{"formula": "LiFe6Ge4", "sg": "R-3m", "xc": "DFT-r2SCAN", "heat of formation [eV/atom]": -0.11}
{"formula": "diamond cubic Si", "sg": "Fd-3m, cubic", "case": "Sb(Si)-Te(Si) complex", "xc": "DFT-r2SCAN", "ε(3+/2+) − E_v [eV]": -0.18, "ε(2+/+) − E_v [eV]": 0.09, "ε(+/0) − E_v [eV]": 0.71}
{"formula": "B2CoLaRu", "sg": "I-4m2, tetragonal", "xc": "DFT-r2SCAN", "g(E_F) [per eV per atom]": 0.24}
{"formula": "M-NbO4Y", "case": "point defect V(Y), at the chemical potential limit most favorable to the defect", "xc": "r2SCAN with HSE06 band edges", "remark": "further charges may be stable", "formation energy in the +3 charge state with the Fermi level at the valence band maximum [eV]": 3.50, "formation energy in the +2 charge state with the Fermi level at the valence band maximum [eV]": 4.05, "formation energy in the +1 charge state with the Fermi level at the valence band maximum [eV]": 4.85, "formation energy in the 0 charge state with the Fermi level at the valence band maximum [eV]": 6.16, "formation energy in the -1 charge state with the Fermi level at the valence band maximum [eV]": 7.58, "formation energy in the -3 charge state with the Fermi level at the valence band maximum [eV]": 10.22}
{"formula": "C18H12F4", "sg": "P-1, triclinic", "xc": "r2SCAN+rVV10", "average volume per atom [Å³/atom]": 9.7, "measured": "volume 10.41 Å³/atom (183 K, diffraction)"}
{"formula": "a-GeS (atomic ratio Ge:S = 50:50)", "xc": "r2SCAN+rVV10", "remark": "a learned potential made the glass", "harmonic heat capacity at 500 K [kJ/(kg K)]": 0.461, "harmonic heat capacity at 600 K [kJ/(kg K)]": 0.465}
{"formula": "Ag2Ga2SeTe3", "sg": "C2, monoclinic", "xc": "r2SCAN + SOC", "remark": "The undoped crystal's own electrons and holes change the coefficient by 10 μV/K or more up to 10¹⁸ per cm³ at 900 K, and the second set's often at heavier doping and lower temperature too. Those values hang on the gap, and on giving electrons and holes the same relaxation time. r2SCAN usually makes a gap too narrow. HSE06 gives these bands a gap of 1.11 eV", "intrinsic conductivity normalised by the scattering time τ along the axis of highest σ at 600 K [×10¹⁸ per Ω m s]": 0.0043, "intrinsic conductivity normalised by the scattering time τ along the axis of highest σ at 900 K [×10¹⁸ per Ω m s]": 0.070, "second-highest principal conductivity over scattering time at 600 K without doping [×10¹⁸ per Ω m s]": 0.0038, "second-highest principal conductivity over scattering time at 900 K without doping [×10¹⁸ per Ω m s]": 0.064, "σ_3/τ (undoped, 600 K) [×10¹⁸ per Ω m s]": 0.0035, "σ_3/τ (undoped, 900 K) [×10¹⁸ per Ω m s]": 0.060}
{"formula": "BO3Sr", "sg": "P1, triclinic", "case": "constrained to the BaBO3 lattice", "xc": "DFT-r2SCAN", "frequency of the lowest Γ-point optical mode (negative values denote imaginary frequencies) [cm-1]": 68.18, "mean high-frequency relative permittivity": 2.533, "static refractive index n(0) averaged over directions": 1.591}
{"formula": "orthorhombic N5Ta3", "case": "point defect N(i)", "xc": "r2SCAN with HSE06 band edges", "ε(+/0) − E_v [eV]": 1.02, "E_c − ε(+/0) [eV]": 1.22, "ε(0/-) − E_v [eV]": 2.14, "E_c − ε(0/-) [eV]": 0.10, "ε(-/3-) − E_v [eV]": 2.16, "E_c − ε(-/3-) [eV]": 0.08}
{"formula": "DySe6Tl3Y2", "sg": "C2/m, monoclinic", "xc": "r2SCAN+rVV10", "remark": "4f levels left out", "energy above the hull (EAH) [meV atom⁻¹]": 0.0, "mass per unit volume [g/cm^3]": 6.93, "formation enthalpy with spin-orbit coupling [eV/atom]": -1.576}
{"formula": "TaNb2Au2", "sg": "I4/mmm", "xc": "DFT-r2SCAN", "Nb quadrupolar coupling constant C_Q (absolute value) [MHz]": 17.0, "highest NQR transition frequency for Nb [MHz]": 2.83}
{"formula": "cubic BaCl2", "xc": "r2SCAN+rVV10", "average on-site force constant of Ba [N/m]": 71, "average on-site force constant of Cl [N/m]": 47}
{"formula": "AuAsO4", "sg": "C2/c", "case": "Cl on O's site, site 8f at 0.02 0.23 0.07", "xc": "DFT-HSE06", "ε(+/0) − E_v [eV]": 2.17, "E_c − ε(+/0) [eV]": 1.55}
{"formula": "Ba2O5Sc2", "sg": "P4/mmm, tetragonal", "case": "holes", "xc": "r2SCAN + SOC", "Seebeck coefficient (1e+18 cm⁻³ doping, 600 K) [μV/K]": 704, "Seebeck coefficient (1e+19 cm⁻³ doping, 600 K) [μV/K]": 506, "Seebeck coefficient (1e+20 cm⁻³ doping, 600 K) [μV/K]": 312, "Seebeck coefficient (1e+21 cm⁻³ doping, 600 K) [μV/K]": 144}
{"formula": "Ta7Cr6", "sg": "R-3m", "xc": "MACE-MPA-0 (machine-learned potential)", "remark": "without LO-TO splitting", "maximum zone-center phonon frequency (no LO-TO splitting) [cm-1]": 250}
{"formula": "P2TiY", "sg": "R-3m, rhombohedral", "xc": "DFT-r2SCAN", "free-carrier plasma energy without interband screening [eV]": 3.66, "first (lowest) plasmon energy [eV]": 17.84, "fraction of incident sunlight absorbed by an opaque specimen [%]": 54, "visible transmittance T_vis at a film thickness of 10 nm [%]": 34, "spectral width of the indefinite-permittivity range [eV]": 0.00, "interband ε_2 averaged over 800–2500 nm": 14}
{"formula": "BaCa2NiSr", "sg": "P4/mmm, tetragonal", "xc": "DFT-r2SCAN", "small-sphere absorption in water over the 400–700 nm range [μm²/μm³]": 38, "small-sphere absorption in water over the 700–1350 nm range [μm²/μm³]": 7.5}
{"formula": "EuLuN7Si4", "sg": "P63mc, hexagonal", "xc": "DFT-r2SCAN", "distance between the nearest silicon and nitrogen atoms [angstrom]": 1.70, "distance between the nearest lutetium and nitrogen atoms [angstrom]": 2.26, "distance between the nearest europium and nitrogen atoms [angstrom]": 2.90}
{"formula": "film of CuInS2(110) on Ga2AsP(100) [zincblende (110)]", "xc": "r2SCAN+rVV10", "remark": "not checked against measurements", "valence band offset E_v(film) − E_v(substrate) [eV]": 0.05, "conduction band offset E_c(film) − E_c(substrate) [eV]": -0.98}
{"formula": "Nb4Pt3Rh", "sg": "C2/m, monoclinic", "case": "(20-1) surface plane, terminated by a half layer of Pt, with Nb, Pt, Nb and Rh beneath", "xc": "DFT-r2SCAN", "work function [eV]": 4.08}
{"formula": "Bi3ScSe6", "sg": "P21/m, monoclinic", "xc": "HSE06 + SOC", "intrinsic conductivity normalised by the scattering time τ along the axis of highest σ at room temperature [×10¹⁸ per Ω m s]": 4.7e-05, "intrinsic conductivity normalised by the scattering time τ along the axis of highest σ at 600 K [×10¹⁸ per Ω m s]": 0.031, "intrinsic conductivity normalised by the scattering time τ along the axis of highest σ at 900 K [×10¹⁸ per Ω m s]": 0.31, "second-highest principal conductivity over scattering time at room temperature without doping [×10¹⁸ per Ω m s]": 2.6e-05, "second-highest principal conductivity over scattering time at 600 K without doping [×10¹⁸ per Ω m s]": 0.014, "second-highest principal conductivity over scattering time at 900 K without doping [×10¹⁸ per Ω m s]": 0.17}
{"formula": "GePd5Sc", "sg": "P4/mmm, tetragonal", "xc": "DFT-r2SCAN", "g(E_F) [per eV per atom]": 0.17}
{"formula": "Sr2LaAgF8", "sg": "I4/mmm", "xc": "DFT-r2SCAN", "r2SCAN-BTE phonon thermal conductivity at room temperature, maximised over all directions [W/(m·K)]": 2.55}
{"formula": "C3H7NS", "sg": "P212121, orthorhombic", "xc": "r2SCAN+rVV10", "energy separation ΔE to the next valence band [eV]": 0.00}